Calculated properties

Q: What does r2SCAN give for YPd₂ [P6/mmm]?
A: The volume is 20.1 Å³ per atom.

Task: estimate the MACE-MPA-0 (machine-learned potential) result for BaRuP [P4/nmm].
Answer: volume 27.0 Å³ per atom

Task: estimate the PET-OMAD-S (machine-learned potential) result for Au.
Answer: volume 16.9 Å³ per atom
In experiments on it, the volume is 16.96 Å³/atom (diffraction).

Q: What does r2SCAN give for MnCo₂Ru [P4/mmm]?
A: The volume is 12.3 Å³ per atom.